Values from experiment

Tb2RuMg2 (I4/mmm, Z = 2, Guinier powder X-ray diffraction) by measurement -> volume of the conventional unit cell 239.5 Å³, or 23.95 Å³ per atom
BaMgSiO4 (P63, 42 atoms per cell, Guinier powder X-ray diffraction) by measurement -> volume of the conventional unit cell 630.6 Å³, or 15.01 Å³ per atom
CdTe (zincblende, F-43m, 8 atoms per cell, 300 K) by measurement -> volume of the conventional unit cell 272.2 Å³, or 34.03 Å³ per atom
Cs2TeI6 (Fm-3m, Z = 4, single crystal, 293 K, single-crystal X-ray diffraction) by measurement -> volume of the conventional unit cell 1598 Å³, or 44.39 Å³ per atom
ErSeClO3 (Pnma, 24 atoms per cell, diffraction) by measurement -> volume of the conventional unit cell 436.9 Å³, or 18.20 Å³ per atom
Cs2Ca2(SO4)3 (langbeinite, P213, Z = 4) by measurement -> volume of the conventional unit cell 1233 Å³, or 16.23 Å³ per atom
Cd3As2 (I41/acd, Z = 32, 100 K, diffraction) by measurement -> volume of the conventional unit cell 4058 Å³, or 25.36 Å³ per atom
Fe3O4 (Fd-3m, 56 atoms per cell, diffraction) by measurement -> volume of the conventional unit cell 592 Å³, or 10.57 Å³ per atom